| Formula | Symmetry | System | Functional | Remark | Result | experimental value |
|---|---|---|---|---|---|---|
| CdHgCl$_{2}$ | R$\bar{3}$m | - | r2SCAN+rVV10 | - | valence-band hole effective mass within the ab plane 0.64 m0; c-axis hole effective mass 13 m0 | - |
| B2 GaRh | - | - | DFT (r2SCAN) | - | ε″ (interband, 0.5 eV) 8.4; ε″ (interband, 0.75 eV) 16; ε″ (interband, 1 eV) 20; ε″ (interband, 1.25 eV) 19; ε″ (interband, 1.5 eV) 17; ε″ (interband, 2 eV) 13 | - |
| Pb2ZnO2I2 | C2/m | - | r2SCAN shifted to the HSE06 gap+SOC | - | direct-transition absorption onset at α = 1 × 10⁴ cm⁻¹ 2.85 eV; calculated blueshift of the absorption onset from the bandgap 0.03 eV; direct-transition absorption onset at α = 10 × 10⁴ cm⁻¹ 3.30 eV; direct-transition absorption coefficient α(589 nm) 0.00 per μm; ideal PCE at 0.5 μm absorber thickness (direct transitions only) 6.1 % | - |
| Y$_{2}$CaO$_{4}$ | Fd$\bar{3}$m | - | DFT (r2SCAN) | without LO-TO splitting | highest Γ-point phonon frequency 560 cm⁻¹ | - |
| CoTiO3 | R-3 | - | DFT (r2SCAN) | - | spin magnetic moment μ$_{S}$ on the cobalt atom 2.52 μB | ordered moment = 3.08 μB (ilmenite, for Co, 1.5 K, neutron powder diffraction) |
| Sn$_{2}$BeMgAs$_{4}$ | I$\bar{4}$ | antisite magnesium on the tin sublattice, site 2d at 0 0.5 0.75 | r2SCAN+rVV10 with HSE06 band edges | further charges may be stable | ε(2-/-) − E$_{v}$ 0.19 eV; E$_{c}$ − ε(2-/-) 1.07 eV | - |
| Li$_{2}$Si$_{2}$O$_{5}$ | Pbcn | - | DFT (r2SCAN) | - | effective mass of electrons along the crystallographic b axis 0.53 m0; electron effective mass along [100] 0.55 m0; m$_{e}$*[001] 0.59 m0 | - |
| BiInBr4 | C2/c | - | r2SCAN+rVV10 | - | avg. Bader vol. (Bi) 22.1 Å³; avg. Bader vol. (In) 31.7 Å³; avg. Bader vol. (Br) 38.6 Å³ | - |